DFT results

At the rVV10 level, CF2Sc2 (space group R-3m) shows a shear modulus (Hill average) of 37.50 GPa, a Young's modulus (Hill average) of 93.38 GPa, an elastic constant C11 of 244.6 GPa, an elastic constant C12 of 58.27 GPa and an elastic constant C13 of 15.93 GPa.
According to PET-OMAD-S (machine-learned potential), ordered In0.6Ga0.4P0.8Sb0.2 (space group R3m) has a shear modulus (Hill average) of 26.24 GPa, a Young's modulus (Hill average) of 68.91 GPa, an elastic constant C11 of 96.33 GPa, an elastic constant C12 of 43.85 GPa, an elastic constant C13 of 37.64 GPa and an elastic constant C33 of 123.6 GPa.
According to PET-MAD-S 1.6 (machine-learned potential), Cu2Y2Zn (space group Immm) has a shear modulus (Hill average) of 27.96 GPa, a Young's modulus (Hill average) of 74.45 GPa, a Poisson's ratio (Hill average) of 0.332, a longitudinal speed of sound in a polycrystal of 4.196 km/s, a transverse speed of sound in a polycrystal of 2.106 km/s and an elastic Debye temperature of 261.2 K.
At the SevenNet-l3i5 (machine-learned potential) level, Sc3SnN2 (space group P63/mmc) shows a shear modulus (Hill average) of 57.43 GPa, a Young's modulus (Hill average) of 150.3 GPa, an elastic constant C11 of 224.0 GPa, an elastic constant C12 of 106.0 GPa, an elastic constant C13 of 79.49 GPa and an elastic constant C33 of 203.9 GPa.
As measured, Sr2CuO3 (Immm) has a Debye temperature of 424 K (calorimetric, relaxation calorimetry). At the PET-OMAD-S (machine-learned potential) level, Sr2CuO3 (space group Immm) shows a shear modulus (Hill average) of 57.19 GPa, a Young's modulus (Hill average) of 144.8 GPa, a Poisson's ratio (Hill average) of 0.266, a longitudinal speed of sound in a polycrystal of 5.665 km/s, a transverse speed of sound in a polycrystal of 3.197 km/s and an elastic Debye temperature of 437.4 K.
According to PET-OMat-S (machine-learned potential), Cu2MgSr (space group P63/mmc) has a shear modulus (Hill average) of 15.32 GPa, a Young's modulus (Hill average) of 40.36 GPa, an elastic constant C11 of 76.41 GPa, an elastic constant C12 of 42.60 GPa, an elastic constant C13 of 16.79 GPa and an elastic constant C33 of 47.40 GPa.
At the PET-OMat-S (machine-learned potential) level, ordered Hf0.5Zr0.5NbN2 (space group C2/m) shows a shear modulus (Hill average) of 128.1 GPa, a Young's modulus (Hill average) of 330.6 GPa and a Poisson's ratio (Hill average) of 0.290.
According to PET-MAD-S 1.6 (machine-learned potential), MoRu9W2 (space group P-3m1) has a shear modulus (Hill average) of 119.0 GPa, a Young's modulus (Hill average) of 309.4 GPa, an elastic constant C11 of 464.8 GPa, an elastic constant C12 of 174.9 GPa, an elastic constant C13 of 133.0 GPa and an elastic constant C33 of 506.4 GPa.
According to SevenNet-l3i5+D3(BJ) (machine-learned potential), CaO3Sb (space group R-3) has a shear modulus (Hill average) of 53.26 GPa, a Young's modulus (Hill average) of 139.0 GPa, an elastic constant C11 of 225.5 GPa, an elastic constant C12 of 111.7 GPa, an elastic constant C13 of 72.57 GPa and an elastic constant C33 of 146.1 GPa.
According to PET-OMAD-S+D3(BJ) (machine-learned potential), ordered Mg0.25Hg0.25Zn0.5S (space group P-4m2) has a shear modulus (Hill average) of 22.22 GPa, a Young's modulus (Hill average) of 60.39 GPa, an elastic constant C11 of 109.0 GPa, an elastic constant C12 of 40.77 GPa, an elastic constant C13 of 62.63 GPa and an elastic constant C33 of 90.74 GPa.
According to MACE-MPA-0 (machine-learned potential), Fe2Pt2Ni3 (space group C2/m) has a shear modulus (Hill average) of 82.17 GPa, a Young's modulus (Hill average) of 217.0 GPa, a Poisson's ratio (Hill average) of 0.320, a longitudinal speed of sound in a polycrystal of 4.975 km/s, a transverse speed of sound in a polycrystal of 2.558 km/s and an elastic Debye temperature of 364.5 K.
At the SevenNet-0 (machine-learned potential) level, Ag3Au2Mg3 (space group P-62m) shows a shear modulus (Hill average) of 19.43 GPa, a Young's modulus (Hill average) of 53.19 GPa, an elastic constant C11 of 110.7 GPa, an elastic constant C12 of 67.65 GPa, an elastic constant C13 of 54.79 GPa and an elastic constant C33 of 67.30 GPa.